| compound | space group | system | experiment | functional | remark | result |
|---|---|---|---|---|---|---|
| ZnGa2SiSb4 | I-42m, No. 121 | pair: Ga Zn | - | a learned potential | - | lowest two-atom swap energy from a machine-learned potential (MLIP-relaxed cells, no DFT relaxation) 0.22 eV; MLIP energy of the most stable alternative ordering relative to the crystal (smallest cells, or any cell if clearly below the crystal, relaxed with the MLIP but not DFT) 6 meV/atom |
| Ba4Ga4SnSe12 | P-42_1c, No. 114 | at a temperature of 300 K | - | r2SCAN+rVV10 | - | phonon thermal conductivity in the a direction inside one 100 nm grain 0.59 W/m-K; lattice thermal conductivity κ_L of an individual 100 nm crystallite along the b axis 0.59 W/m-K; lattice contribution to the thermal conductivity along c within one grain of size 100 nm 1.1 W/m-K |
| HfNb2Au | P4/mmm, No. 123 | - | - | HSE | - | density of electronic states g(E) within roughly 0.2 eV on either side of the Fermi level 0.633 states/eV per atom |
| TmCdInCl6 | P-31c, No. 163 | - | - | r2SCAN+rVV10 | 4f levels left out | calculated min. direct gap 3.19 eV |
| Cu2SiSe3 | Cc, No. 9 | - | - | r²SCAN | - | formation enthalpy -0.4 eV atom⁻¹ |
| SrYCuSe2S | Cmcm, No. 63 | at a temperature of 300 K | - | r²SCAN | - | κ_lat (a axis) 3.0 W/m-K; b-direction phonon thermal conductivity k_ph 1.5 W/m-K; κ_ph ∥ c 1.7 W/m-K |
| Fr2Np3O8(TeO3)2 | P-1, No. 2 | - | - | r²SCAN | - | net magnetization 0.0 Bohr magnetons per atom |
| vacancy-ordered double perovskite cesium hexabromohafnate | Fm-3m, No. 225 | starting from the Fm-3m structure | - | r2SCAN+D3(BJ) | - | lowest ω_opt(Γ) (< 0 if imaginary) 35.63 cm⁻¹; orientationally averaged electronic relative permittivity ε_r,∞ 3.259; orientationally averaged refractive index in the long-wavelength limit 1.805; birefringence n_∥ − n_⊥ relative to the optic axis 0.000 |
| Cs2KNaH4 | P2/m | - | - | HSE | - | calculated band-gap energy 3.2 eV |
| Cs2NaInH6 | Fm-3m, No. 225 | - | - | HSE | - | calculated min. direct gap 2.63 eV; calculated electronic band gap E_g with SOC included 2.21 eV |
| CeS (cerium monosulfide) | Fm-3m, No. 225 | - | a = 5.778 Å (diffraction) | DFT-LDA | - | a 5.567 Å |
| Pb2PoI2 | R-3m | - | - | r2SCAN+rVV10 | - | average Bader volume of Pb 28.0 Å³; average Bader volume of Po 43.8 Å³; average Bader volume of I 49.8 Å³ |
| SmTiO3 | Pnma | - | - | r2SCAN+U | - | shear modulus μ 73.2 GPa; Young's modulus of elasticity 194 GPa; transverse contraction ratio 0.33; D_calc 6.79 g/cm^3; bulk modulus under hydrostatic loading 187 GPa; A^U 0.23 |
| BaPt2O6 | P-31m, No. 162 | - | - | r²SCAN | - | average phonon frequency of the Ba atoms 86 cm⁻¹; average phonon frequency of the Pt atoms 194 cm⁻¹; average phonon frequency of the O atoms 445 cm⁻¹ |
| Pd3PtCu | P2_1/m, No. 11 | - | - | r²SCAN | - | density of states at the Fermi level with spin-orbit coupling 1.22 per eV per atom |
| TaPt3 | Pm-3m, No. 221 | - | TaPt3 (Pmmn): volume 15.39 Å³/atom (diffraction) | EAM (force field) | - | V/N 16 Å^3/atom |
| NaIrTe2 | P6_3/mmc, No. 194 | (0001) in-plane biaxial strain of -1.5% | - | r²SCAN | - | V/N 26 Å^3/atom |
| NiCo5O12 | P-1, No. 2 | at a temperature of 600 K | - | r2SCAN+U+rVV10 | - | κ_lat 56 W/m-K; lattice thermal conductivity κ_l in the absence of isotopic disorder 56 W/m-K; polycrystalline lattice thermal conductivity (100 nm grain size) 37 W/m-K; lattice thermal diffusivity (D_lat) 15 mm²/s; constant-volume heat capacity 3.77 MJ/(m³ K); anharmonic phonon line width in % of frequency (heat-capacity-weighted average) 0.67 |
| NaCu2AmF8 | I422, No. 97 | - | - | r²SCAN | - | DOS effective mass m_d* of the conduction band 4.1 m_e; effective DOS N_c (T = 300 K) 2.1e+20 cm^-3; splitting between the lowest CB and the next like-spin CB 0.03 eV; energy of the opposite-spin conduction band minimum above the CBM 3.03 eV; valence-band density-of-states effective mass 27 m_e; effective density of states for holes at room temperature 3.5e+21 cm^-3 |
| Ca2Zn3Ga5 | Ibam, No. 72 | - | - | r²SCAN | - | mean Bader charge on calcium atoms 1.39 e; mean Bader charge on zinc atoms -0.30 e; mean Bader charge on gallium atoms -0.37 e |
| Ag (001) on top of VN (001) | - | - | - | r2SCAN+rVV10 | - | work of separation 1.34 J/m^2; work of adhesion W_ad (at most 2γ_metal) 1.34 J/m^2; contact angle (CA) 88 deg; equilibrium interface separation d_eq 2.40 Å |
| La3Pd7Cu2 | R-3m, No. 166 | - | - | r²SCAN | - | mean Bader charge on lanthanum atoms 1.48 e; mean Bader charge on palladium atoms -0.62 e; mean Bader charge on copper atoms -0.04 e |
| ZrNbMoCu | F-43m | on the lattice of ZrNbMoIr | - | r²SCAN | - | ⟨d_NN⟩ 2.809 Å; mean distance d_avg of the 8 nearest atoms from the Cu site 2.809 Å |
| Ca2RhGe | Amm2, No. 38 | - | - | r²SCAN | - | principal EFG component V_zz at the Rh site -4.36 ×10²¹ V/m²; EFG asymmetry parameter η at the Rh site 0.19; principal EFG component V_zz at the Ge site 3.96 ×10²¹ V/m²; EFG asymmetry parameter η at the Ge site 0.43; modulus of the germanium nuclear quadrupole coupling e²Qq/h 18.8 MHz; highest-frequency Ge NQR line 3.08 MHz |
| LiTlPbCl4 | P2_1/m, No. 11 | - | - | r2SCAN+rVV10 | - | E(VB) − E(VB−1) 0.00 eV |
| Mg2RhGe2 | P4/mbm | - | - | r²SCAN | - | ε_2^inter(3 eV) 20; ε_2^inter(5 eV) 10 |
| Cd2Ge2As3P | C2, No. 5 | - | - | r2SCAN+rVV10 | - | ratio of bulk modulus to shear modulus 2.05; longitudinal sound velocity v_L 4.54 km/s; transverse elastic wave velocity v_t 2.47 km/s; mean acoustic wave velocity 2.75 km/s; Debye temperature θ_D 283 K; minimum lattice thermal conductivity κ_min 0.63 W/m-K |
| K3TcO5 | P3_121, No. 152 | - | - | r²SCAN | - | m_n* parallel to the (001) plane 3.1 m_e |
| Rb2MoS4 | Pnma | (101) surface, ending in Rb over 2 S, S, Mo, Rb, RbS2 and S, from the bulk band edges | - | r2SCAN+rVV10 | - | valence band maximum below the vacuum level 5.2 eV |
| NbOI3 | C2 | - | - | r2SCAN+rVV10 and r2SCAN | signs depend on the cell's orientation | piezoelectric coefficient e14 0.00 C m⁻²; piezoelectric coefficient e16 -0.03 C m⁻²; piezoelectric coefficient e21 -0.01 C m⁻²; piezoelectric coefficient e22 -2.61 C m⁻²; piezoelectric coefficient e23 0.02 C m⁻²; piezoelectric coefficient e25 0.00 C m⁻² |
| Lu2O3 (100) [Ia-3]/TaON (100) [P2_1/c] | - | - | - | r2SCAN+rVV10 | - | work of separation 1.78 J/m^2; minimum interfacial distance 1.83 Å; interface dipole barrier -0.184 eV |
| beta-NaFeO2-type zinc germanium dinitride | - | - | band gap 3.4 eV (photoluminescence) | M06-2X | - | calculated direct band gap 6.757 eV |